First-principles data

1. orthorhombic CsCaI₃: HSE computed direct gap Eg^dir 5.14 eV, computed Eg (with SOC) 4.81 eV, computed direct band gap with SOC 4.81 eV
2. Eu₆Mg₇H₂₆ [#12]: r2SCAN and HSE06 (remark: has imaginary modes) high-frequency dielectric constant 4.69, refr. index 2.17, Δn 0.028, normal-incidence reflectance below the band gap 0.136, electronic polarizability volume 58.2 Å³ per formula unit, frequency of the highest polar LO mode 1439 cm-1
3. TiVC₂ [#194]: r²SCAN elastic shear modulus 155 GPa, elastic modulus (E) 392 GPa
4. Sr₂SnS₄ [#40], Sn antisite on the S site, Wyckoff 8c, x = 0.05, y = 0.27, z = 0.16: HSE double acceptor level (-/2-) above Ev 3.13 eV, double acceptor level (-/2-) below Ec 0.48 eV
5. InNbO₄ [#13]: revTPSS unit-cell parameter a 4.885 Å, b lattice parameter 5.809 Å, c lattice constant 5.163 Å, lattice angle β 91.07 ° [measured: a = 4.836, b = 5.771, c = 5.144 Å (powder X-ray diffraction, on the paper's own axes)]
6. RbLiGa2S4 [I-4]: r2SCAN+D3(BJ) (remark: doubtful) harmonic mean of the directional hole effective masses 1.091 m_e
7. Ca₂Pt₃AuAl₄ [#115]: r²SCAN mean Ca Bader volume 13.7 Å3, mean Pt Bader volume 34.9 Å3, mean Au Bader volume 28.0 Å3, mean Al Bader volume 7.7 Å3
8. MnCoNiZn [#216]: r²SCAN unscreened Drude plasma energy 4.97 eV, position of the lowest plasmon resonance 15.00 eV, plasmonic quality factor −ε1/ε2 at 633 nm 0.07, fraction of incident sunlight absorbed by an opaque specimen 43 %, luminous transmittance of a 10 nm thick film 21 %, interband ε2 averaged over 800–2500 nm 22